DFT (PBEsol) gives RuPtP (F-43m) an average DOS within approximately ±0.2 eV of the Fermi level of 0.347 states/eV per atom, an avg. Fermi velocity v$_{F}$ of 8.332 10⁵ m/s, a G$_{Hill}$ of 100.8 GPa, an isotropic Young's modulus in the Voigt–Reuss–Hill (VRH) scheme of 267.6 GPa, an elastic tensor component C$_{11}$ of 525.2 GPa and an elastic tensor component C$_{12}$ of 126.5 GPa.
r2SCAN+rVV10 predicts that the (40-1) surface of C9H6CoN6O2 (C2/m) (ending in N (out of C2H4N) over 3 N (out of C2N3), 2 C (out of C2N3), H2N, N, 2 O, C, C2H4 (out of C2H4N) and 2 C, from the bulk band edges) has a conduction band minimum below the vacuum level of 4.2 eV.
r2SCAN meta-GGA predicts that TlPr(SeO$_{4}$)$_{2}$ (R$\bar{3}$, no. 148) has an energy separation between the two highest valence bands of 0.23 eV.
r2SCAN+U+rVV10 gives Tl4VBr7 (C2/m) a hull distance of 39 meV per atom, a ρ of 6.17 g/cm3 and a formation energy per atom including spin-orbit coupling of -0.896 eV/atom.
r2SCAN meta-GGA predicts that ZrRuAu2 (P4/mmm) has a N(E$_{F}$) including spin-orbit coupling of 0.17 per eV per atom.
AMSET without the carriers' screening of phonons (r2SCAN's bands fitted to HSE06's, with spin-orbit coupling) gives MgHgSi2As4 (I-4) a thermoelectric power from AMSET for 10¹⁹ electrons/cm³ at 600 K of -205 μV/K and an intrinsic electron–polar-phonon scattering rate at 600 K of 34.7 per ps.
Experimentally, C10H9NO4 (P-1) has a volume of 9.65 Å³/atom (293 K, diffraction). r2SCAN+rVV10 predicts that C$_{10}$H$_{9}$NO$_{4}$ (P$\bar{1}$, no. 2) has an atomic volume of 9 Å³/atom.
r2SCAN+rVV10 gives NH$_{4}$(C$_{2}$HO$_{4}$)(C$_{2}$H$_{2}$O$_{4}$)·2H$_{2}$O (P$\bar{1}$, no. 2) an effective electron mass in the b direction of 2.2 mₑ and an electron m* at 5° relative to the a axis of 46 mₑ.